Measured properties

DyCoO3 (orthorhombic perovskite Pbnm, Pnma, 20 atoms per cell, 5.5 K, Pbnm setting, powder neutron diffraction) by measurement -> conventional cell volume 206.5 Å³
BeTl2F4 (Pnma, 28 atoms per cell, 300 K, diffraction) by measurement -> conventional cell volume 476.4 Å³
Ca3ZrSi2O9 (P21/c, Z = 4, diffraction) by measurement -> conventional cell volume 782.7 Å³
LaNiSb3 (Pbcm, 40 atoms per cell, 298 K, diffraction) by measurement -> conventional cell volume 975.2 Å³
GdTiGe (I4/mmm, Z = 4, diffraction) by measurement -> conventional cell volume 256 Å³
Na2Lu2B2TeO10 (P21/c, 34 atoms per cell, 293 K, diffraction) by measurement -> conventional cell volume 396.5 Å³
Sr2CoO2Br2 (I4/mmm, 14 atoms per cell, powder X-ray diffraction) by measurement -> conventional cell volume 274.3 Å³
Cs2CrF6 (Fm-3m, Z = 4, diffraction) by measurement -> conventional cell volume 734.4 Å³
ErFe2B2 (I4/mmm, 10 atoms per cell) by measurement -> conventional cell volume 116 Å³
Hf6Co16Ge7 (Mg6Cu16Si7 type, Fm-3m, 116 atoms per cell) by measurement -> conventional cell volume 1547 Å³
Cr3Ru (A15, Pm-3n, 8 atoms per cell, annealed) by measurement -> conventional cell volume 102.7 Å³
Nb3Te4 (P63/m, Z = 2, X-ray powder diffraction) by measurement -> conventional cell volume 359.6 Å³